When ordered Sr2Zr0.5Ti0.5GeO6 [P3_221, trigonal] is calculated with r2SCAN meta-GGA, the modulus of rigidity (G) is 119 GPa and the E is 295 GPa. We ran r2SCAN meta-GGA on C15 CaPd2 [Fd-3m] and found that its modulus of rigidity (G) is 39.6 GPa, its E is 106 GPa, its ν is 0.33, its density ρ is 7.45 g/cm3, its bulk modulus −V(∂P/∂V) is 105 GPa and its universal anisotropy index (5G_V/GR + KV/KR − 6) is 0.33. We ran r2SCAN meta-GGA on NbRe2Rh5 [Pmmn, orthorhombic] and found that its modulus of rigidity (G) is 163 GPa and its E is 416 GPa. We ran r2SCAN meta-GGA on InPt2RhSn2Y3 [Amm2, orthorhombic] and found that its modulus of rigidity (G) is 48.4 GPa, its E is 127 GPa, its ν is 0.32, its density ρ is 9.60 g/cm3, its bulk modulus −V(∂P/∂V) is 114 GPa and its universal anisotropy index (5G_V/GR + KV/KR − 6) is 0.83. We ran r2SCAN meta-GGA on As5Co5Ta4 [I-4, tetragonal] and found that its modulus of rigidity (G) is 89.7 GPa, its E is 230 GPa, its ν is 0.28, its density ρ is 10.4 g/cm3, its bulk modulus −V(∂P/∂V) is 176 GPa and its universal anisotropy index (5G_V/GR + KV/KR − 6) is 0.02. We ran r2SCAN meta-GGA on LaNiPdY [Amm2, orthorhombic] and found that its modulus of rigidity (G) is 23.4 GPa, its E is 63.5 GPa, its ν is 0.36, its density ρ is 7.19 g/cm3, its bulk modulus −V(∂P/∂V) is 74.6 GPa and its universal anisotropy index (5G_V/GR + KV/KR − 6) is 0.45. When CuSe7SiTb3 [P6_3, hexagonal] is calculated with r2SCAN meta-GGA, the modulus of rigidity (G) is 30.6 GPa, the E is 78.9 GPa, the ν is 0.29, the density ρ is 6.70 g/cm3, the bulk modulus −V(∂P/∂V) is 60.9 GPa and the universal anisotropy index (5G_V/GR + KV/KR − 6) is 0.47. When it is measured, the density is 6.595 g/cm³ (hexagonal, calculated from X-ray cell). We ran r2SCAN meta-GGA on IrCu4Zn [Cmmm] and found that its modulus of rigidity (G) is 59.7 GPa, its E is 161 GPa, its ν is 0.35, its density ρ is 11.6 g/cm3, its bulk modulus −V(∂P/∂V) is 183 GPa and its universal anisotropy index (5G_V/GR + KV/KR − 6) is 2.0. When PdPtZn6 [P4/mmm, tetragonal] is calculated with r2SCAN meta-GGA, the modulus of rigidity (G) is 42.6 GPa, the E is 116 GPa, the ν is 0.36, the density ρ is 10.3 g/cm3, the bulk modulus −V(∂P/∂V) is 140 GPa and the universal anisotropy index (5G_V/GR + KV/KR − 6) is 1.9. We ran r2SCAN+U on normal spinel CoGa2O4 and found that its modulus of rigidity (G) is 81 GPa and its E is 214 GPa. When C2SSc4 [Cmcm, orthorhombic] is calculated with r2SCAN meta-GGA, the modulus of rigidity (G) is 81 GPa and the E is 199 GPa. When GaY3 [Immm, orthorhombic] is calculated with r2SCAN meta-GGA, the modulus of rigidity (G) is 37.3 GPa, the E is 90.1 GPa, the ν is 0.21, the density ρ is 5.01 g/cm3, the bulk modulus −V(∂P/∂V) is 50.9 GPa and the universal anisotropy index (5G_V/GR + KV/KR − 6) is 0.33. We ran r2SCAN meta-GGA on Cu2Pd [C2/m, monoclinic] and found that its modulus of rigidity (G) is 49.3 GPa, its E is 135 GPa, its ν is 0.37, its density ρ is 10.2 g/cm3, its bulk modulus −V(∂P/∂V) is 170 GPa and its universal anisotropy index (5G_V/GR + KV/KR − 6) is 2.5. We ran r2SCAN meta-GGA on calcium-ferrite-type CaO4V2 and found that its modulus of rigidity (G) is 102 GPa and its E is 258 GPa. When Ba2IrO6Y [Fm-3m, cubic] is calculated with r2SCAN meta-GGA, the modulus of rigidity (G) is 78 GPa and the E is 199 GPa. We ran r2SCAN meta-GGA on antiperovskite HgMn3N [Pm-3m, cubic] and found that its modulus of rigidity (G) is 62 GPa and its E is 156 GPa. We ran r2SCAN+U on Ni2V2O7 [P21/c] and found that its modulus of rigidity (G) is 58 GPa and its E is 150 GPa. When AlCrRuTi [F-43m, cubic] is calculated with r2SCAN meta-GGA, the modulus of rigidity (G) is 112 GPa, the E is 278 GPa, the ν is 0.24, the density ρ is 6.67 g/cm3, the bulk modulus −V(∂P/∂V) is 178 GPa and the universal anisotropy index (5G_V/GR + KV/KR − 6) is 0.13. When Hf6PbS24Sb4Ta2 [P-31m, trigonal] is calculated with r2SCAN meta-GGA, the modulus of rigidity (G) is 16 GPa and the E is 40 GPa. When O3RuSr [R-3, rhombohedral] is calculated with r2SCAN meta-GGA, the modulus of rigidity (G) is 45 GPa and the E is 120 GPa. Measurements on O3RuSr (Pnma) find a shear modulus of 60.1 GPa (sound velocities) and a Young's modulus of 161 GPa (sound velocities). When GaRhTi [P6_3/mmc, hexagonal] is calculated with r2SCAN meta-GGA, the modulus of rigidity (G) is 58.9 GPa, the E is 159 GPa, the ν is 0.35, the density ρ is 8.40 g/cm3, the bulk modulus −V(∂P/∂V) is 175 GPa and the universal anisotropy index (5G_V/GR + KV/KR − 6) is 1.4. When C1b AuMnSn is calculated with r2SCAN meta-GGA, the modulus of rigidity (G) is 28.1 GPa, the E is 76.4 GPa, the ν is 0.36, the density ρ is 9.64 g/cm3, the bulk modulus −V(∂P/∂V) is 90.6 GPa and the universal anisotropy index (5G_V/GR + KV/KR − 6) is 0.72. When Mg8Sc [I4/mmm, tetragonal] is calculated with r2SCAN meta-GGA, the modulus of rigidity (G) is 19.4 GPa, the E is 50.4 GPa, the ν is 0.30, the density ρ is 1.94 g/cm3, the bulk modulus −V(∂P/∂V) is 41.7 GPa and the universal anisotropy index (5G_V/GR + KV/KR − 6) is 5.5. When AgAu4 [C2/m, monoclinic] is calculated with r2SCAN meta-GGA, the modulus of rigidity (G) is 24.0 GPa, the E is 68.3 GPa, the ν is 0.42, the density ρ is 17 g/cm3, the bulk modulus −V(∂P/∂V) is 143 GPa and the universal anisotropy index (5G_V/GR + KV/KR − 6) is 1.0.